We ran HSE06 on a strontium atom occupying a lead lattice site (SrPb) in tetragonal PbTiO3 (space group P4mm) (1 in 8) and found that its theoretical largest eigenvalue gap in the neighborhood of the Fermi level is 2.898 eV and its theoretical energy of the lowest unoccupied state relative to the highest occupied state is 2.898 eV. We ran LDA on S substituting for O (2-fold site) in CaIn2As2O7 (space group R32) (14.3% S) and found that its theoretical largest eigenvalue gap in the neighborhood of the Fermi level is 1.734 eV and its theoretical energy of the lowest unoccupied state relative to the highest occupied state is 1.734 eV. We ran DD-r2SCANH on wolframite-type GaTaO4 (space group P2/c) and found that its theoretical largest eigenvalue gap in the neighborhood of the Fermi level is 6.026 eV and its theoretical energy of the lowest unoccupied state relative to the highest occupied state is 6.026 eV. When it is measured, the band gap is 4.61 eV (powder, diffuse reflectance). When GdBiO3 (space group Cm) is calculated with M06-2X, the theoretical largest eigenvalue gap in the neighborhood of the Fermi level is 6.126 eV, the theoretical energy of the lowest unoccupied state relative to the highest occupied state is 6.126 eV and the largest atomic spin magnetic moment is 6.854 μ_B. In the lab, GdBiO3 (fluorite-type cubic, Fm-3m) shows a band gap of 2.25 eV (powder, UV-Vis diffuse reflectance). When a 2D slab of InSbO3 is calculated with WC, the theoretical largest eigenvalue gap in the neighborhood of the Fermi level is 3.071 eV and the theoretical energy of the lowest unoccupied state relative to the highest occupied state is 3.071 eV. When an indium atom occupying a strontium lattice site (InSr) in cubic double perovskite Sr2AlTaO6 (1 in 8) is calculated with optB88-vdW, the theoretical largest eigenvalue gap in the neighborhood of the Fermi level is 2.251 eV and the theoretical energy of the lowest unoccupied state relative to the highest occupied state is 0.068 eV. When a neutral sulfur vacancy (VS) (site 3 of 4) in HgZn2S3 (space group Pmm2) (48-atom cell) is calculated with M06-SX, the theoretical largest eigenvalue gap in the neighborhood of the Fermi level is 2.699 eV and the theoretical energy of the lowest unoccupied state relative to the highest occupied state is 2.699 eV. We ran HSE06 on a vanadium atom occupying a tantalum lattice site in trirutile-type NiTa2O6 (1 in 8) and found that its theoretical largest eigenvalue gap in the neighborhood of the Fermi level is 3.104 eV, its theoretical energy of the lowest unoccupied state relative to the highest occupied state is 3.104 eV, its total magnetic moment per cell is 8 μ_B and its largest atomic spin magnetic moment is 1.733 μ_B. We ran RS-DDH on a tungsten atom occupying a nickel lattice site (WNi) in BaNiO3 (space group P6_3mc) (1 in 6) and found that its theoretical largest eigenvalue gap in the neighborhood of the Fermi level is 2.596 eV, its theoretical energy of the lowest unoccupied state relative to the highest occupied state is 2.596 eV, its total magnetic moment per cell is 2 μ_B and its largest atomic spin magnetic moment is 1.599 μ_B. When antifluorite Mg2Si is calculated with optB86b-vdW, the theoretical largest eigenvalue gap in the neighborhood of the Fermi level is 0.232 eV and the theoretical energy of the lowest unoccupied state relative to the highest occupied state is 0.232 eV. In the lab, Mg2Si (Fm-3m) shows a band gap of 0.77 eV (cubic). We ran HSEsol on a neutral sulfur vacancy (VS) (next to 1 Ag and 3 Cr) in Ag2Cr3TaS8 (space group R-3m) (28-atom cell) and found that its theoretical largest eigenvalue gap in the neighborhood of the Fermi level is 0.978 eV, its theoretical energy of the lowest unoccupied state relative to the highest occupied state is 0.978 eV, its total magnetic moment per cell is 18 μ_B and its largest atomic spin magnetic moment is 3.033 μ_B. We ran OFR2 on I substituting for Br (1-fold site) in Rb2TeBr6 (space group I4/m) (1 in 24) and found that its theoretical largest eigenvalue gap in the neighborhood of the Fermi level is 2.039 eV and its theoretical energy of the lowest unoccupied state relative to the highest occupied state is 2.039 eV. Experimentally, undoped Rb2TeBr6 (Fm-3m) has a band gap of 2.19 eV (experimental optical value tabulated in a review). When BaCo2P2O8 (space group P-3) is calculated with PBEsol, the theoretical largest eigenvalue gap in the neighborhood of the Fermi level is 0.615 eV and the theoretical energy of the lowest unoccupied state relative to the highest occupied state is 0.615 eV. We ran AM05+U on a germanium atom occupying a vanadium lattice site (Ge_V) in tetragonal scheelite BiVO4 (1 in 4) and found that its theoretical largest eigenvalue gap in the neighborhood of the Fermi level is 2.221 eV and its theoretical energy of the lowest unoccupied state relative to the highest occupied state is 0.000 eV. When a neutral zinc vacancy (VZn) (site 2 of 3) in Zn6S2Se3Te (space group P-4m2) (24-atom cell) is calculated with HSE06 (remark: doubtful: the cell, or its vacuum, may be too small for this result), the theoretical largest eigenvalue gap in the neighborhood of the Fermi level is 1.379 eV and the theoretical energy of the lowest unoccupied state relative to the highest occupied state is 1.379 eV. When Hf3S4SeTe (space group Cm) is calculated with r2SCAN+D3(BJ), the theoretical largest eigenvalue gap in the neighborhood of the Fermi level is 0.360 eV and the theoretical energy of the lowest unoccupied state relative to the highest occupied state is 0.360 eV. We ran PBE0 on a tin atom occupying a zinc lattice site (SnZn) in InGaZnO4 (space group R3m) (1 in 4) and found that its theoretical largest eigenvalue gap in the neighborhood of the Fermi level is 1.891 eV and its theoretical energy of the lowest unoccupied state relative to the highest occupied state is 1.800 eV. In experiments on undoped InGaZnO4 (R-3m), the band gap is 3.5 eV (single crystal). We ran HSE06 on I substituting for Te (site 1 of 2) in Ag2In2SeTe3 (space group C2) (8.33% I) and found that its theoretical largest eigenvalue gap in the neighborhood of the Fermi level is 0.821 eV and its theoretical energy of the lowest unoccupied state relative to the highest occupied state is 0.000 eV. When an iridium atom occupying a zirconium lattice site (IrZr) in zircon-type ZrSiO4 (1 in 6) is calculated with HSE06 (remark: doubtful), the theoretical largest eigenvalue gap in the neighborhood of the Fermi level is 2.278 eV. As measured, undoped ZrSiO4 (body-centred tetragonal, I41/amd) has a band gap of 6.5 eV (approximate experimental value). We ran MS1 on Y6ScGaN8 (space group R-3m) and found that its theoretical largest eigenvalue gap in the neighborhood of the Fermi level is 0.709 eV and its theoretical energy of the lowest unoccupied state relative to the highest occupied state is 0.709 eV. When a carbon atom occupying an oxygen lattice site (CO) (next to 2 Sn) in La2Sn2O7 pyrochlore (1 in 28) is calculated with r2SCAN, the theoretical largest eigenvalue gap in the neighborhood of the Fermi level is 1.436 eV and the theoretical energy of the lowest unoccupied state relative to the highest occupied state is 1.436 eV. When undoped La2Sn2O7 (pyrochlore, Fd-3m) is measured, the band gap is 4.3 eV. When a nitrogen atom occupying an arsenic lattice site (NAs) (site 2 of 3) in In8As7Sb (space group R3) (1 in 14) is calculated with CAM-B3LYP (remark: doubtful), the theoretical largest eigenvalue gap in the neighborhood of the Fermi level is 1.120 eV and the theoretical energy of the lowest unoccupied state relative to the highest occupied state is 1.120 eV. We ran PBEsol on a magnesium atom occupying a titanium lattice site (MgTi) in half-Heusler TiPtGe (space group F-43m) (1 in 8) and found that its theoretical largest eigenvalue gap in the neighborhood of the Fermi level is 0.671 eV and its theoretical energy of the lowest unoccupied state relative to the highest occupied state is 0.000 eV. When a vanadium atom occupying a molybdenum lattice site in Tl2MoO4 (space group C2) (1 in 4) is calculated with HISS, the theoretical largest eigenvalue gap in the neighborhood of the Fermi level is 2.108 eV, the theoretical energy of the lowest unoccupied state relative to the highest occupied state is 1.413 eV, the total magnetic moment per cell is 1 μ_B and the largest atomic spin magnetic moment is 0.266 μ_B.